Computed values

[a learned potential, quasi-harmonic to first order, at constant pressure, on a structure that the potential relaxed and DFT didn't] SiP2 (silicon diphosphide) (Pmc21, No. 26): constant-pressure heat capacity at room temperature from a machine-learning potential = 60.3 J/(mol K)
[a learned potential, quasi-harmonic to first order, at constant pressure, on a structure that the potential relaxed and DFT didn't] NiTiGe (Pnma, No. 62): constant-pressure heat capacity at room temperature from a machine-learning potential = 69.3 J/(mol K)
[PET-OMAD, quasi-harmonic to first order, at constant pressure (on a structure that the potential relaxed and DFT didn't)] NbSbO4F2 (I212121): constant-pressure heat capacity at room temperature from a machine-learning potential = 155.2 J/(mol K)
[a learned potential, quasi-harmonic to first order, at constant pressure, on a structure that the potential relaxed and DFT didn't] CaCd3Ge4P8 (P-4): constant-pressure heat capacity at room temperature from a machine-learning potential = 355 J/(mol K)
[PET-OMAD, quasi-harmonic to first order, at constant pressure (on a structure that the potential relaxed and DFT didn't)] Zr2BN (Cmcm): constant-pressure heat capacity at room temperature from a machine-learning potential = 77.6 J/(mol K)
[PET-OMAD, quasi-harmonic to first order, at constant pressure (on a structure that the potential relaxed and DFT didn't)] ZrScGeAs (Cmcm, No. 63): constant-pressure heat capacity at room temperature from a machine-learning potential = 94.8 J/(mol K)
[a learned potential, quasi-harmonic to first order, at constant pressure, on a structure that the potential relaxed and DFT didn't] mcconnellite (cuprous chromite) (CuCrO2): constant-pressure heat capacity at room temperature from a machine-learning potential = 74.4 J/(mol K) [measured: heat capacity 76.52 J/(mol K) (powder, 298.15 K, DSC and drop calorimetry)]
[a learned potential, quasi-harmonic to first order, at constant pressure, on a structure that the potential relaxed and DFT didn't] K2P3 (Fmmm, No. 69): constant-pressure heat capacity at room temperature from a machine-learning potential = 117.0 J/(mol K)